1. strontium tin fluoride (SrSnF₆) (Fm3̄m): PBE0 computed smallest valence-to-conduction band separation at the same k-point 8.88 eV, crystal density 3.16 g cm⁻³, ΔE vs. competing phases -83 meV/atom
2. ZnSc2S4 (Fd-3m): hybrid DFT (HSE06) computed smallest valence-to-conduction band separation at the same k-point 1.57 eV [lab value: optical gap = 2.1 eV (at 300 K, by optical measurement)]
3. LiHg(BF₄)F₂ (P1): hybrid DFT (HSE06) computed smallest valence-to-conduction band separation at the same k-point 6.31 eV
4. K3Mn4O8 (C2/m): DFT (r2SCAN) computed smallest valence-to-conduction band separation at the same k-point 1.34 eV
5. Fr2KYCl6 (Fm-3m): hybrid DFT (HSE06) computed smallest valence-to-conduction band separation at the same k-point 6.22 eV, crystal density 3.60 g cm⁻³, ΔE vs. competing phases -18 meV/atom
6. ScF3 (P-3c1): hybrid DFT (HSE06) computed smallest valence-to-conduction band separation at the same k-point 7.63 eV
7. Cs₅AuSn₄ intermetallic (P2₁): hybrid DFT (HSE06) computed smallest valence-to-conduction band separation at the same k-point 1.18 eV
8. TiPN3 (C2/c): hybrid DFT (HSE06) computed smallest valence-to-conduction band separation at the same k-point 2.54 eV
9. TlInSi₂Se₆ (Fdd2): hybrid DFT (HSE06) computed smallest valence-to-conduction band separation at the same k-point 2.72 eV
10. Ba₂SbCl₃ (Pnma): HSEsol computed smallest valence-to-conduction band separation at the same k-point 1.47 eV, computed electronic band gap Eg with SOC included 1.41 eV, crystal density 4.61 g cm⁻³, ΔE vs. competing phases 108 meV/atom
11. MgTiF6 (Fm-3m): hybrid DFT (HSE06) computed smallest valence-to-conduction band separation at the same k-point 6.86 eV
12. RbAu (Pm-3m): hybrid DFT (HSE06) computed smallest valence-to-conduction band separation at the same k-point 1.62 eV